Simulation summary

Task: estimate the r2SCAN result for Sc3S2 (R-3m, rhombohedral).
Answer: g(EF) 0.56 per eV per atom

In experiments on YbNaS2 (R-3m), the band gap is 2.7 eV (optical absorption).
Q: What does HISS give for YbNaS2 (R-3m, rhombohedral) (using the r²SCAN-relaxed structure)?
A: The calculated band gap Eg is 2.93 eV.

Task: estimate the HSE06 result for the (001) surface of AgNi(SO4)2 (P-1) (ending in half a plane of Ag over O, from the bulk band edges).
Answer: surface ionization potential (IP) 6.97 eV

Q: What does r2SCAN give for GaSc8Te3 (Pm, monoclinic)?
A: The N(EF) including spin-orbit coupling is 0.65 per eV per atom.